Formula & Symmetry & System & Functional & Remark & Result & expt. \\
\hline
rhombohedral PdMgY2O6 & R-3, #148 & - & r2SCAN+SOC & - & spin-splitting energy ΔE (VB) 0.00 meV; α (VB spin splitting) 0.00 eV Å; spin splitting of the conduction band 0.00 meV; spin-splitting coefficient αCB 0.00 eV Å & - \\
monoclinic Al3Ag8Sr3 & C2/m, #12 & - & DFT-r2SCAN & - & mean atomic volume 22 Å3/atom & - \\
CsAuSe3 & C2/c & - & r2SCAN+rVV10 & - & energy above the convex hull 7 meV/atom; crystal binding energy relative to isolated atoms 3.10 eV/atom; crystallographic density Dx 6.07 g/cm³; DFT+SOC formation energy -0.557 eV/atom & - \\
monoclinic CoSc2Si3 & Cm, #8 & - & DFT-r2SCAN & - & Drude plasma frequency 3.19 eV; √⟨v_F²⟩ 3.28 ×10⁵ m/s; resistivity–mean free path product (ρλ) 17.3 ×10⁻¹⁶ Ω m²; ωp,min 2.71 eV; maximum Drude plasma frequency 3.45 eV; ρλ product along the best axis 15.0 ×10⁻¹⁶ Ω m² & - \\
HgPuRuO6 & C2/c & - & r2SCAN+U & - & energy above the convex hull 132 meV/atom; crystallographic density Dx 8.48 g/cm³ & - \\
zinc-blende CdS & F-43m & interstitial Cr & r2SCAN with HSE06 band edges & further charges may be stable & luminescence band width at room temperature for capture of an electron by the defect with charge +2 0.37 eV & - \\
monoclinic Ag3Mg2 & C2/m, #12 & - & DFT-r2SCAN & - & reflectance dip wavelength 580 nm; reflectance R(λ_dip) 61 % & - \\
orthorhombic Tl2KF7 & Cmmm, #65 & - & DFT-r2SCAN & - & density of states effective mass for electrons 0.45 m₀; conduction band effective density of states Nc at room temperature 7.5e+18 per cm³; energy difference between the first and second conduction bands 2.53 eV; hole effective mass 7.3 m₀; hole DOS mass mdh 20 m₀; VB effective density of states at room temperature 2.3e+21 per cm³ & - \\
tetragonal Cd4OF6 & P42/nmc, #137 & - & DFT-r2SCAN & - & m* of holes parallel to the (001) plane 4.5 m₀; c-axis hole effective mass 40 m₀ & - \\
cubic perovskite TiLaO3 & - & - & DFT-PBEsol & - & mean atomic volume 12 Å3/atom & volume = 12.05 Å³/atom (diffraction) \\
monoclinic C2H5Cu2N5O5S & P21/c, #14 & - & r2SCAN+rVV10 & - & energy above the convex hull 139 meV/atom; crystal binding energy relative to isolated atoms 4.43 eV/atom; crystallographic density Dx 2.99 g/cm³ & - \\
monoclinic C5H6N2O4 & C2/c, #15 & - & r2SCAN+rVV10 & - & energy above the convex hull 679 meV/atom; crystal binding energy relative to isolated atoms 4.38 eV/atom; crystallographic density Dx 1.70 g/cm³ & - \\
tetragonal Al2Pd2La & I4/mmm, #139 & - & DFT-r2SCAN & - & n(Al 3p) per atom summed over filled states 2.1; occupied Al 3p band centre relative to EF -3.10 eV & - \\
monoclinic GeSiS3 & P21/c, #14 & vanadium dopant on a germanium site & r2SCAN+rVV10 with HSE06 band edges & further charges may be stable & luminescence band width at room temperature for capture of an electron by the defect with charge +1 0.40 eV & - \\
tetragonal V4NaO8 & I-4, #82 & - & DFT-r2SCAN & - & formation energy from the elements -2.6 eV/atom & - \\
orthorhombic IrNiCrW & Pmmm, #47 & - & DFT-r2SCAN & - & absolute local spin moment on W including SOC 0.39 Bohr magnetons; absolute local spin moment on Cr including SOC 1.66 Bohr magnetons; absolute local spin moment on Ni including SOC 0.19 Bohr magnetons; net spin moment with SOC 1.00 μB per formula unit & - \\
trigonal ZnS & P3m1, #156 & +2.4% biaxial strain parallel to (0001) & DFT-r2SCAN & - & εs 9 & unstrained ZnS (phase not stated): static permittivity = 8.6 \\
tetragonal Sn3RuLa & I4mm, #107 & - & DFT-r2SCAN & - & reflectance dip wavelength 420 nm; reflectance R(λ_dip) 45 % & - \\
hexagonal VCaGe3 & P63/mmc, #194 & - & r2SCAN+SOC & - & V orbital moment for magnetization along [210] -0.010 Bohr magnetons; vanadium orbital moment m_orb for S ∥ c -0.008 Bohr magnetons & - \\
trigonal RhAgNaCl6 & P-31c, #163 & - & DFT-r2SCAN & - & Fermi-level DOS projected onto Ag 4d orbitals (per eV per Ag atom) 0.47; Fermi-level DOS projected onto Rh 4d orbitals (per eV per Rh atom) 1.74; Fermi-level DOS projected onto Cl 3p orbitals (per eV per Cl atom) 0.38 & - \\
RuAl(110) on CdF2(110) (fluorite structure) & - & - & r2SCAN+rVV10 & this method failed its lab check & ideal work of separation (W_sep) 1.46 J/m²; work of adhesion (capped at twice the metal surface energy) 1.46 J/m²; contact angle 117 degrees & - \\
orthorhombic MnCr2Si & Immm, #71 & - & DFT-r2SCAN & - & Néel temperature TN 1200 K; mean-field critical temperature 1730 K; Curie-Weiss temperature θCW -2200 K & - \\
beta-TeO2 & Pbca & O 1s core level, reference: IrO2, in space group 136 & DFT-r2SCAN & - & binding energy EB (E_VBM = 0) 528.98 eV; core-level ΔEb -1.02 eV; initial-state contribution to the binding energy shift -2.27 eV; final-state contribution to the core-level shift 1.25 eV & - \\
orthorhombic Al2IrSr & Cmcm, #63 & - & DFT-r2SCAN & - & Bader volume averaged over Sr sites 20.5 Å3; Bader volume averaged over Ir sites 41.5 Å3; Bader volume averaged over Al sites 13.4 Å3 & - \\